MoPd$_{4}$ [I4/m]; r2SCAN; V/N: 14.8 Å^3/atom
AgHg$_{2}$InTe$_{4}$ [I$\bar{4}$2m]; r²SCAN+rVV10; V/N: 34.1 Å^3/atom
half-Heusler LuNiBi; PBEsol; V/N: 20.9 Å^3/atom
Ba$_{2}$PtCu [P6$_{3}$/mmc]; PBEsol; V/N: 34.9 Å^3/atom
Rb$_{2}$NiBr$_{6}$ [Fm$\bar{3}$m]; r²SCAN+rVV10; V/N: 29.2 Å^3/atom
CuAlP$_{2}$Se$_{6}$ [R3]; r²SCAN+rVV10; V/N: 23.1 Å^3/atom
Sc4Zr4Pt7Cu [Cmmm], no spin; r2SCAN; V/N: 18.1 Å^3/atom
3R-AgInO$_{2}$; CHGNet 0.3.0 (machine-learned potential); V/N: 15.5 Å^3/atom; vs observed: volume = 14.63 Å³/atom (diffraction)
beta-Sn [I41/amd], at 8 GPa; PBE; V/N: 25.1 Å^3/atom; vs observed: Sn (I41/amd) at ambient pressure: volume = 27.06 Å³/atom (298 K, diffraction)
InAl$_{2}$P$_{2}$As [I$\bar{4}$m2]; PET-OMAD-S (machine-learned potential); V/N: 22.8 Å^3/atom
ordered Sn$_{0.5}$Ge$_{0.25}$Si$_{0.25}$ [P$\bar{4}$m2], +3.6% biaxial strain in the (001) plane; r2SCAN; V/N: 29.1 Å^3/atom
LiFe3PdP12 [R-3]; r2SCAN; V/N: 14.1 Å^3/atom
ScMoB$_{4}$ [P6/mmm]; r2SCAN; V/N: 9.2 Å^3/atom
Au$_{5}$Ag [R32]; MACE-MPA-0 (machine-learned potential); V/N: 18.1 Å^3/atom
In$_{3}$NbS$_{2}$ [P$\bar{6}$m2]; r²SCAN+rVV10; V/N: 22.3 Å^3/atom
gunningite (ZnSO$_{4}$·H$_{2}$O); r2SCAN; V/N: 9.8 Å^3/atom; vs observed: volume = 9.83 Å³/atom (diffraction)
BaCuScTeS$_{2}$ [Cmcm]; r2SCAN; V/N: 25.4 Å^3/atom
Ca$_{3}$MgPt$_{2}$ [P2$_{1}$/m]; r²SCAN+rVV10; V/N: 23.4 Å^3/atom
In$_{4}$P$_{3}$N [P$\bar{4}$3m]; PBE; V/N: 23.5 Å^3/atom
GaAlSb2 [P-4m2], +2.25% biaxial strain in the (001) plane; PBEsol; V/N: 29.6 Å^3/atom
BaPb$_{4}$Cl$_{10}$ [R$\bar{3}$m]; r²SCAN+rVV10; V/N: 28.9 Å^3/atom
NiSi2P3 [Cm]; r2SCAN; V/N: 17.1 Å^3/atom
Cd$_{3}$In$_{2}$SnO$_{8}$ [Cm]; MACE-MPA-0 (machine-learned potential); V/N: 14.9 Å^3/atom
LaSn$_{2}$ [Imma], no spin; r²SCAN+rVV10; V/N: 29.2 Å^3/atom
Zr$_{4}$VGaSb$_{2}$ [I4/mcm]; PBE; V/N: 20.2 Å^3/atom
BaSr$_{3}$Pd [Pm$\bar{3}$m]; r2SCAN; V/N: 46.6 Å^3/atom
RuW$_{2}$NbO$_{8}$ [Cmmm], at 6 GPa; PET-MAD-S 1.6 (machine-learned potential); V/N: 10.9 Å^3/atom
Cs3TlTeS [P-1]; optB86b-vdW; V/N: 41.0 Å^3/atom
Cu$_{3}$NbO$_{4}$ [Cmmm]; r²SCAN+rVV10; V/N: 13.8 Å^3/atom
δ-TiH2 [Fm-3m]; LDA; V/N: 6.8 Å^3/atom; vs observed: volume = 7.25 Å³/atom (diffraction)
LaHg$_{3}$ [P6$_{3}$/mmc]; PBE; V/N: 26.6 Å^3/atom
KPdTlP$_{2}$ [P2$_{1}$/m]; r²SCAN+rVV10; V/N: 25.0 Å^3/atom